DFT results

formula, symmetry, case, functional, remark, result, expt.
trigonal Li₃LaBi₂, "P-3m1, trigonal", -, HSE06 + SOC, -, "S_a (undoped, 300 K) -33 μV/K; S_a (undoped, 600 K) -39 μV/K; S_a (undoped, 900 K) -39 μV/K; S_c (undoped, 300 K) 5 μV/K; S_c (undoped, 600 K) 27 μV/K; S_c (undoped, 900 K) 51 μV/K", -
tetragonal PrAuBi₂, "P4/nmm, tetragonal", -, r²SCAN+rVV10, -, "free-carrier plasma energy without interband screening 4.85 eV; minimum principal-axis bare plasma energy ħω_p,min 3.19 eV; lowest plasmon energy 12.23 eV; plasmonic FOM (−Re ε/Im ε) at 633 nm 0.19; opaque-surface solar absorptance α_sol 37 %; visible light transmission (VLT) through a 10 nm film 17 %", -
triclinic ZnIn₃AsTe₄, "P1, triclinic", conduction electrons, r²SCAN + SOC, -, maximum PF/τ at 300 K 7.4 ×10¹⁰ W/(m K² s); maximum PF/τ at 600 K 24 ×10¹⁰ W/(m K² s); maximum PF/τ at 900 K 37 ×10¹⁰ W/(m K² s), -
rhombohedral Zr₃N₂ (11-26), "R-3c, rhombohedral", -, r2SCAN, -, vacuum work function 2.93 eV, -
amorphous Si71Zr23P6 oxide, -, -, r²SCAN+rVV10, a learned potential made the glass; the cells have voids, dens. 2.83 g/cm³, -
orthorhombic CuZn₂Ga, "Pmmn, orthorhombic", -, r2SCAN, -, average Bader volume per Cu atom 13.6 Å^3; average Bader volume per Zn atom 13.4 Å^3; average Bader volume per Ga atom 15.5 Å^3, -
KCu4S3, P4/mmm, -, PBEsol, -, "phonon-limited basal-plane resistivity at 300 K 45.62 μΩ·cm; ρ_c (phonon-limited, 300 K) 262.8 μΩ·cm; electron-phonon interaction constant lambda 0.247; electronic mean free path at T = 300 K 4.829 nm", "resistivity 120 μΩ cm (single crystal, in the basal plane, 295 K, dc four-probe), resistivity 244 μΩ cm (polycrystal, 298 K, conductivity, pressed pellet)"
monoclinic IrAg₂Co₃, "P2/m, monoclinic", -, SevenNet-l3i5 (machine-learned potential), -, shear modulus (VRH average) 49.87 GPa; Hill Young's modulus E_H 135.2 GPa; ν_H 0.356; longitudinal sound velocity v_l (polycrystalline) 4.372 km s⁻¹; transverse acoustic velocity v_T in polycrystalline form 2.070 km s⁻¹; Debye temperature (elastic) 288.4 K, -